{"compound": "ordered MoS0.5Se1.5", "space_group": "P3m1", "system": "+1% biaxial strain in the (0001) plane", "method": "PBE+D3(BJ)", "volume per atom [Å^3/atom]": 19}
{"compound": "delta′-NbN", "space_group": "P63/mmc", "method": "AM05", "volume per atom [Å^3/atom]": 11, "experiment": "volume 10.55 Å³/atom (diffraction)"}
{"compound": "KYS2", "space_group": "R-3m", "method": "PET-OMat-S+D3(BJ) (machine-learned potential)", "volume per atom [Å^3/atom]": 25, "experiment": "volume 25.54 Å³/atom (293 K, diffraction)"}
{"compound": "L12 Ag3Au", "method": "EAM (force field)", "volume per atom [Å^3/atom]": 17}
{"compound": "WC-type MoN", "space_group": "P-6m2", "method": "PBE", "volume per atom [Å^3/atom]": 10, "experiment": "MoN (P63mc): volume 10.01 Å³/atom (diffraction)"}
{"compound": "IrRh", "space_group": "P4/mmm", "method": "PBE", "volume per atom [Å^3/atom]": 14}
{"compound": "KBaBiCl6", "space_group": "P-31c", "method": "r²SCAN+rVV10", "volume per atom [Å^3/atom]": 33}
{"compound": "Cs2PdAu2(CN)4", "space_group": "P-1", "method": "r²SCANh", "volume per atom [Å^3/atom]": 23}
{"compound": "Na2Li2Ba", "space_group": "I4/mmm", "method": "PBE", "volume per atom [Å^3/atom]": 37}
{"compound": "Ni4FeO5", "space_group": "C2/m", "method": "r²SCAN+U", "volume per atom [Å^3/atom]": 9}
{"compound": "PdNiGe2", "space_group": "Pmn21", "method": "PBEsol", "volume per atom [Å^3/atom]": 15}
{"compound": "HgC2F6", "space_group": "R-3m", "method": "r²SCAN+rVV10", "volume per atom [Å^3/atom]": 14}